DFT results

r²SCAN+rVV10 shifted to the HSE06 gap run on rhombohedral CmAt₂ (space group R3m) finished: computed excess of the optical onset over the energy gap = 0.88 eV, lowest photon energy with direct absorption coefficient α_dir ≥ 10 μm⁻¹ = 1.75 eV, direct contribution to the absorption coefficient at 589 nm = 13 per μm, photovoltaic efficiency limit of a 0.5 μm film from direct optical transitions = 9.9 %
DFT-r2SCAN run on rhombohedral Zr₂WAl₃ (space group R3̄m) finished: unscreened free-electron (Drude) plasma energy = 3.68 eV, smallest principal value of unscreened ħω_p = 2.96 eV, lowest plasmon energy = 17.13 eV, solar absorptance of an opaque sample = 44 %, VLT (10 nm film) = 27 %, width of the hyperbolic frequency range = 0.00 eV
DFT-r2SCAN run on cubic BN (boron nitride) (space group F4̄3m) finished: direction-averaged coefficient of linear thermal expansion (CLTE) at 300 K = 1.8 ×10⁻⁶ K⁻¹, mean CLTE, 300 K to 1000 K = 4.2 ×10⁻⁶ K⁻¹, full-QHA average linear expansion coefficient α at 300 K = 1.8 ×10⁻⁶ K⁻¹, average Gruneisen parameter at 300 K = 0.91, isochoric temperature derivative of pressure at 300 K = 2.0 MPa/K, zero-point volume expansion = 1.19 % of volume [experiment: linear thermal expansion coefficient = 1.15 10⁻⁶/K (300 K, handbook value)]
DFT-r2SCAN run on Sr2PtSi2 (space group C2/m) finished: C11 = 72.6 GPa, C12 = 35.3 GPa, C13 = 35.9 GPa, C22 = 123 GPa, C23 = 40.5 GPa, C33 = 113 GPa